composition & method & cell volume V [Å³] \\
\hline
Ba3PbO (Pm-3m, 5 atoms per cell, single crystal, 295 K, single-crystal X-ray diffraction) & experiment & 165.4 \\
LiCu2O2 (orthorhombic zigzag-ladder structure, Pnma, 20 atoms per cell, 300 K, Pnma setting) & experiment & 203.2 \\
KC4O6N2H6SF (P-1, Z = 2, diffraction) & experiment & 446.2 \\
MoBe2 (C14, P63/mmc, 12 atoms per cell) & experiment & 124.5 \\
SiO2 (P42/mnm, 6 atoms per cell, 300 K, diffraction) & experiment & 46.61 \\
Mg2B4Ru5 (Pbam, 22 atoms per cell, diffraction) & experiment & 247.4 \\
Gd3OsO7 (Pna21, Z = 8, diffraction) & experiment & 1160 \\
K2Na4Co2O5 (P42/mnm, 26 atoms per cell, diffraction) & experiment & 414.7 \\
Pb2ScSbO6 (double perovskite, Fm-3m, 40 atoms per cell) & experiment & 532.4 \\
YCu2Ge2 (CeAl2Ga2 type, I4/mmm, Z = 2) & experiment & 167.7 \\
BI3 (P63/m, 8 atoms per cell) & experiment & 311.7 \\
BaCaCO3 (P63mc, Z = 2, diffraction) & experiment & 309 \\